Compound & Space group & Case & Functional & Remark & Result & observed \\
\hline
AlZrMoS5 & R3m & no spin & r²SCAN+rVV10 & - & cell volume per atom 19.6 Å³/atom & - \\
sodium silicide & C2/c, monoclinic & gallium substitutional on silicon, site 8f at 0.06 0.2 0.69, in the growth that favours it most & r²SCAN with HSE06 band edges & - & defect formation enthalpy with the Fermi energy at midgap 0.62 eV & - \\
InScTe3 & Cmc21, orthorhombic & valence-band holes & r²SCAN+SOC & The undoped crystal's own electrons and holes change the coefficient by 10 μV/K or more up to 10¹⁸ per cm³ at 600 K and up to 10¹⁹ at 900 K, and the second set's often at heavier doping and lower temperature too. Those values hang on the gap, and on giving electrons and holes the same relaxation time. r2SCAN usually makes a gap too narrow. HSE06 gives these bands a gap of 0.86 eV & peak τ-scaled power factor σS²/τ at 300 K 3.5 ×10¹⁰ W/(m K² s); peak τ-scaled power factor σS²/τ at 600 K 11 ×10¹⁰ W/(m K² s); peak τ-scaled power factor σS²/τ at 900 K 18 ×10¹⁰ W/(m K² s) & - \\
benitoite-type TlGe3TaO9 & - & - & r²SCAN+SOC & - & r2SCAN band gap with spin-orbit coupling 4.32 eV & - \\
hexagonal molybdenum phosphide (10-10)/tetragonal AgYTe2(001) & - & - & r²SCAN+rVV10 & - & shortest film–substrate distance 2.62 angstrom; interface dipole barrier 0.86 eV & - \\
lanthanum zirconate & C2/m, monoclinic & hydrogen in an interstitial position, in the growth that favours it most & r²SCAN with HSE06 band edges & - & formation energy at the VBM for charge state +1 -2.25 eV; formation energy at the VBM for charge state -1 5.42 eV & - \\
SmCsSe4 & P4/nbm, tetragonal & - & r²SCAN+rVV10 & - & K_0 39 GPa & - \\
SnAl2O4 & Ama2, orthorhombic & - & r²SCAN+rVV10 & - & calculated density 4.06 g/cc; energy above the lowest-energy combination of other phases 108 meV atom⁻¹; cohesive energy E_c 5.91 eV atom⁻¹ & - \\
CuSr2SbS5 & Cmc21, orthorhombic & - & DFT-r2SCAN & - & band center ε_3p − E_VBM of occupied S states -2.72 eV & - \\
Ti3Mg2 & R-3m & -2.4% biaxial strain in the (0001) plane & r²SCAN+D3(BJ) & - & near-Fermi-level density of states (DOS, window half-width ≈ 0.2 eV) 0.953 states/eV per atom; spin polarization near E_F -2.75 %; maximum local spin moment 1.005 μB; strain energy per atom 10.95 meV atom⁻¹; avg. in-plane stress (+ = tension) -4.084 GPa & - \\
Sc2SiGeSe6 & R3, rhombohedral & - & HSE06+D3(BJ) & - & formation energy from the elements -1.19 eV atom⁻¹ & - \\
Al2ScN3 & P-6m2, hexagonal & +0.75% uniaxial strain along [1-100] & DFT-r2SCAN & - & lowest optical-branch frequency at the BZ center (negative for an imaginary mode) 145.3 cm^-1 & - \\
MnHfSi & Pnma, orthorhombic & (100) surface, half a plane of Hf termination above Mn & DFT-r2SCAN & - & workfunction 3.48 eV & - \\
Rh4ScLa2Ge3 & P-4m2, tetragonal & - & DFT-r2SCAN & - & shear modulus G 41.7 GPa; elastic modulus 113 GPa; Poisson's ratio (μ) 0.36; calculated density 8.28 g/cc; K 130 GPa; universal anisotropy index (5G_V/G_R + K_V/K_R − 6) 0.18 & - \\
ZnAg2La & - & (11-20)-oriented slab, about 11 Å thick (on the ordered crystal's own axes) & DFT (LDA) & - & calculated energy band gap 0.00 eV & - \\
VZr4C3N2 & R-3m, rhombohedral & - & PBEsol+DMFT & - & largest screened d-shell local moment in the paramagnetic phase 0.138 μB; highest instantaneous on-site magnetic moment of the d electrons 1.744 μB; quasiparticle mass enhancement 1.092 & - \\
UCsO3Br & P21/m, monoclinic & +3% uniaxial strain along [010] & SOGGA & - & one-third of the trace of the high-frequency dielectric tensor 3.659; n_avg (long-wavelength limit, mean over directions) 1.913 & - \\
In4MgCa5 & P4/mmm, tetragonal & - & DFT-r2SCAN & - & calcium 3d density of states at the Fermi energy per eV per calcium atom 0.39; indium 5s density of states at the Fermi energy per eV per indium atom 0.044; indium 5p density of states at the Fermi energy per eV per indium atom 0.51 & - \\
Be2F3I & Cm, monoclinic & - & rVV10 & - & formation energy from the elements -2.59 eV atom⁻¹ & - \\
Co3CrSc2 & P63/mmc, hexagonal & - & DFT-r2SCAN & - & unscreened intraband plasma energy 2.68 eV; lowest principal unscreened plasma frequency 2.03 eV; lowest volume plasmon energy E_p 9.33 eV; −ε_1/ε_2 at 633 nm 0.10; solar absorptance at zero transmittance 40 %; luminous transmittance T_lum for a 10 nm thin film 20 % & - \\
Sc6MgS8 & Fm-3m, cubic & - & DFT-r2SCAN & - & wavelength of the dip in R(λ) 560 nm; dip reflectivity R_dip 2 % & - \\
InCl3 & C2/m & - & PET-OMATPES (a learned potential that was trained on r²SCAN), at its own relaxed structure and not DFT's & - & formation energy from the elements -1.39 eV atom⁻¹ & formation enthalpy -128.4 kcal/mol (298 K) \\
Ti3N2 & R-3c, rhombohedral & - & DFT-r2SCAN & - & K_0 241 GPa & - \\
Ir6NbTa & P-6m2, hexagonal & - & MACE-MPA-0 (machine-learned potential) & - & cell volume per atom 15.1 Å³/atom & - \\
amorphous silicon boron potassium oxide (B/(Si+B+K) = 0.25, K/(Si+B+K) = 0.25) & - & - & r²SCAN+rVV10 & a learned potential made the glass & avg. bond length 2.061 angstrom; energy of formation ΔE_f -2.76 eV atom⁻¹ & - \\
PtRb3H5 & P4/mbm, tetragonal & - & GW (G0W0 from r²SCAN) & - & calculated min. direct gap 5.70 eV; quasi-particle pole strength at the valence band top 0.78; quasiparticle residue at the bottom of the conduction band 0.84; calculated E_g (with SOC) 5.12 eV; calculated lowest direct bandgap including spin-orbit interaction 5.49 eV & - \\
zirconium(IV) nitride & R-3m, rhombohedral & - & DFT-r2SCAN & - & K_0 214 GPa & Zr3N4 (I-43d): bulk modulus 213 GPa (equation of state) \\
RhRuMnHf & F-43m, cubic & - & DFT-r2SCAN & - & shear modulus G 87.7 GPa; elastic modulus 228 GPa; Poisson's ratio (μ) 0.30; calculated density 11.7 g/cc; K 191 GPa; universal anisotropy index (5G_V/G_R + K_V/K_R − 6) 0.05 & - \\
IrPtZnO6 & P-31c, trigonal & at 300 K & DFT-r2SCAN & - & phonon frequency below which 50% of the heat is carried 68 cm^-1; phonon frequency below which 90% of the heat is carried 176 cm^-1 & - \\
WMoSe2Te2 & P3m1, trigonal & - & rVV10 & - & lowest optical-branch frequency at the BZ center (negative for an imaginary mode) 22.34 cm^-1 & - \\
zincblende indium(III) phosphide & - & +3.6% shear strain between [001] and [110] & DFT-PBEsol & - & calculated energy band gap 0.43 eV & unstrained InP (sphalerite, F-43m): band gap 1.3 eV \\
delafossite AgYbO2 & - & - & DFT-r2SCAN & - & shortest Ag–O distance 2.06 angstrom; shortest Yb–O distance 2.23 angstrom & - \\